Compound & Symmetry & System & Theory & Remark & Result & observed \\
\hline
MgCd$_{3}$S$_{4}$ & P$\bar{4}$3m, No. 215 & Cu substitutional on Mg (CuMg) & the study of a defect (r2SCAN+rVV10, against HSE06's band edges) & - & mid-gap defect formation energy in the most favourable chemical-potential limit 0.67 eV & - \\
KNaTiO$_{3}$ & C2/c, No. 15 & - & r²SCAN & without LO-TO splitting & top zone-centre optical mode 806 cm-1 & - \\
orthorhombic zinc monoantimonide & - & electron transport & r2SCAN+SOC & The undoped crystal's own electrons and holes change the coefficient by 10 μV/K or more up to 10¹⁹ per cm³ at 600 K and up to 10¹⁹ at 900 K, and the second set's often at heavier doping and lower temperature too. Those values hang on the gap, and on giving electrons and holes the same relaxation time. r2SCAN usually makes a gap too narrow. HSE06 gives these bands a gap of 0.57 eV & thermopower at 900 K for a doping level of 1e+18 cm⁻³ -100 μV/K; thermopower at 900 K for a doping level of 1e+19 cm⁻³ -249 μV/K; thermopower at 900 K for a doping level of 1e+20 cm⁻³ -244 μV/K; thermopower at 900 K for a doping level of 1e+21 cm⁻³ -117 μV/K & - \\
cubic Laves phase ScCo$_{2}$ & - & - & r²SCAN & - & E$_{form}$ -0.28 eV/atom & formation enthalpy -97.5 kJ/mol (by direct synthesis calorimetry) \\
NaMnBO$_{3}$ & C2/c, No. 15 & - & HSE06 & - & maximum absolute site-projected moment within Mn spheres 4.24 μ_B & - \\
ScPd$_{2}$Au & P4/mmm, No. 123 & - & r2SCAN+rVV10 & - & incompressibility 168 GPa & - \\
AgCu$_{3}$ & C2/m, No. 12 & -1.2% biaxial strain in the (001) plane & PET-MAD-S 1.6 (machine-learned potential) & - & cell volume per atom 12.9 Å³/atom & - \\
ZrBi$_{4}$ & I$\bar{4}$2m, No. 121 & - & r2SCAN+rVV10 & - & plasma frequency ω$_{p}$ 3.79 eV; v$_{F}$,rms 5.59 ×10⁵ m/s; product of resistivity and mean free path 20.4 ×10⁻¹⁶ Ω m²; ω$_{p}$,min 3.51 eV; largest principal value of ω$_{p}$ 4.29 eV; product of resistivity and electron mean free path along the most favourable axis 17.8 ×10⁻¹⁶ Ω m² & - \\
alpha-silicon nitride & P31c, No. 159 & Al interstitial defect ($\mathrm{Al_{i}}$) & r2SCAN with HSE06 band edges & - & E(−2/−3) - E$_{VBM}$ 5.39 eV; E$_{CBM}$ - E(−2/−3) 0.75 eV & - \\
Cu$_{2}$Ti$_{3}$O$_{8}$ & C2/m, No. 12 & at 300 K & r²SCAN & - & lattice thermal conductivity (κ$_{l}$) along [100] 2.3 W m⁻¹ K⁻¹; lattice thermal conductivity κ$_{l}$ in the b direction 3.3 W m⁻¹ K⁻¹; LTC along the c-axis 3.2 W m⁻¹ K⁻¹ & - \\
Nb3SBrCl6 & P3m1 & - & r2SCAN+SOC & - & valence-band spin splitting Δ$_{v}$ 0.00 meV; conduction-band spin splitting 0.00 meV & - \\
Y5TaN6 & C2/m & - & r²SCAN & - & EFG tensor eigenvalue V$_{zz}$ for Ta 2.43 ×10²¹ V/m²; quadrupole asymmetry parameter for tantalum 0.33; size of the Ta NMR quadrupolar coupling C$_{Q}$ 186 MHz; max. NQR freq. (Ta) 39.5 MHz & - \\
Ba6Te3SeS2 & C2/m & - & r2SCAN+rVV10 & - & K/G 1.74; longitudinal sound velocity 3.69 km s⁻¹; transverse sound velocity 2.10 km s⁻¹; average acoustic velocity 2.33 km s⁻¹; Θ$_{D}$ 206 K; minimum lattice thermal conductivity κ$_{min}$ 0.39 W m⁻¹ K⁻¹ & - \\
CMo$_{2}$ & P$\bar{3}$m1, No. 164 & -0.75% biaxial strain in the (10-10) plane & HSE06 & - & calculated band gap 0.00 eV & unstrained CMo2 (hexagonal, L'3 type, P63/mmc): band gap 0 eV (a metal, no gap) \\
YCrI$_{6}$ & C2, No. 5 & - & r2SCAN+U+rVV10 shifted to the HSE06 gap & - & refractive index at 589 nm normal to the ab plane 2.64; refractive index n$_{a}$ at 589 nm 2.78; refractive index n along [010] at λ = 589 nm 2.80 & - \\
Sr$_{2}$Au$_{3}$Al & Pmm2, No. 25 & - & r²SCAN & metallic, and in good metals electrons carry most of the heat & K/G 2.98; longitudinal sound velocity 3.05 km s⁻¹; transverse sound velocity 1.47 km s⁻¹; average acoustic velocity 1.65 km s⁻¹; Θ$_{D}$ 167 K; minimum lattice thermal conductivity κ$_{min}$ 0.38 W m⁻¹ K⁻¹ & - \\
Li$_{2}$PmNpO$_{6}$ & R$\bar{3}$, No. 148 & - & r²SCAN & 4f levels left out & ΔE$_{hull}$ 60 meV/atom; D$_{calc}$ 6.24 g/cm^3 & - \\
IrPdSi & Pnma, No. 62 & - & r²SCAN & - & 11 component of the elastic stiffness tensor in Voigt notation 224 GPa; 12 component of the elastic stiffness tensor in Voigt notation 171 GPa; 13 component of the elastic stiffness tensor in Voigt notation 196 GPa; 22 component of the elastic stiffness tensor in Voigt notation 304 GPa; 23 component of the elastic stiffness tensor in Voigt notation 196 GPa; 33 component of the elastic stiffness tensor in Voigt notation 382 GPa & - \\
Rb$_{2}$Zn$_{2}$OSe$_{2}$ & C2/m, No. 12 & +2% uniaxial strain along [100] & DD-r2SCANH & - & calculated band gap 3.82 eV & - \\
CdFeTeO$_{6}$ & P4$_{2}$nm, No. 102 & - & r2SCAN+U & - & largest magnetic moment from the spin density integrated over an atomic sphere 3.91 μ_B; energy of the lowest competing magnetic order relative to the lowest altermagnetic order -56 meV per magnetic atom & - \\
P42/mbc PdSe(100) on Fm-3m Mg2Si(111) & - & - & r2SCAN+rVV10 & - & interface separation energy 1.35 J/m^2; d$_{min}$ (film–substrate) 2.38 Å; dipole potential step across the interface 2.17 eV & - \\
Rb2ZnCl4 & I4/mmm & on the lattice of Rb2CdCl4 & GGA-PBEsol & - & frequency of the lowest Γ-point optical mode (negative values denote imaginary frequencies) -74.65 cm-1; average electronic part of the relative permittivity 2.792; long-wavelength refractive index n$_{∞}$ averaged over polarisation directions 1.671; birefringence n$_{∥}$ − n$_{⊥}$ relative to the optic axis -0.068 & - \\
Ag2TeI4 & I4/m & - & GFN1-xTB (tight binding) & - & electron effective mass m* 0.64 mₑ & - \\
Ni$_{5}$Ge & Cmmm, No. 65 & (010) surface plane, 20.7 Å film & HISS & doubtful: the cells may be in different spin or electronic states, so their differences needn't come from the stated change & density of electronic states g(E) within roughly 0.2 eV on either side of the Fermi level 0.233 states/eV per atom; spin polarisation near the Fermi level -5.06 %; largest on-site spin moment 0.908 μ_B & - \\
Ni$_{2}$Rh$_{3}$Pt$_{4}$ & C2/m, No. 12 & - & r2SCAN+SOC & - & magnetocrystalline anisotropy coefficient 1.88 MJ/m³; magnetocrystalline anisotropy (MCA) 0.29 meV per magnetic atom; anisotropy field B$_{a}$ 9.2 T; dimensionless magnetic hardness (κ) 3.00; BH_max limit 52 kJ/m³; spin magnetization 0.51 T & - \\
Rb2NaRhF6 & Fm-3m, cubic & - & r2SCAN shifted to the HSE06 gap & - & n$_{∞}$ 1.53; high-frequency dielectric constant ε$_{∞}$ 2.36; index of refraction at 589 nm 1.55; Abbe no. 67; direct absorption edge (α = 1 μm⁻¹) 4.85 eV; calculated onset energy in excess of the band gap E$_{g}$ 0.36 eV & - \\
V4AuC3 & P63/mmc & - & r²SCAN & - & orbital-resolved DOS at E$_{F}$ for V 3d (eV⁻¹ per V atom) 1.01; orbital-resolved DOS at E$_{F}$ for Au 5d (eV⁻¹ per Au atom) 0.13; orbital-resolved DOS at E$_{F}$ for C 2p (eV⁻¹ per C atom) 0.054 & - \\
Heusler Co$_{2}$TiGe & - & - & r²SCAN & - & frequency of the highest phonon mode 319 cm-1; centroid of the phonon DOS 212 cm-1; Debye temperature from the mean phonon frequency 407 K; largest frequency gap in the phonon band structure 10 cm-1; ZPVE 39.4 meV/atom; specific heat c$_{v}$ at 298 K 0.382 J/g·K & - \\
Re$_{3}$As$_{7}$ & Im$\bar{3}$m, No. 229 & single aluminum impurity atom & r²SCAN & it replaces As & ΔH$_{soln}$ (at solute saturation) -0.61 eV; volume change -3.7 Å³ per solute atom & - \\
Sn7GeO16 & Immm & - & r²SCAN & - & ΔE$_{hull}$ 20 meV/atom; E$_{coh}$ 4.85 eV/atom; D$_{calc}$ 6.84 g/cm^3; E$_{form}$ (SOC) -1.836 eV/atom & - \\
monolayer ZrS3 on Ta(111) & - & - & r2SCAN+rVV10 with HSE06 band edges & the sheet didn't stay whole; this method failed a lab check: a barrier's change between two contacts, against spectra & Φ$_{Bn}$ -0.0566 eV; Φ$_{Bp}$ 2.08 eV & - \\
Im-3m K(111) on P63/mmc BN(0001) & - & - & r2SCAN+rVV10 & this method failed a lab check: work of separation & interface separation energy 0.14 J/m^2 & - \\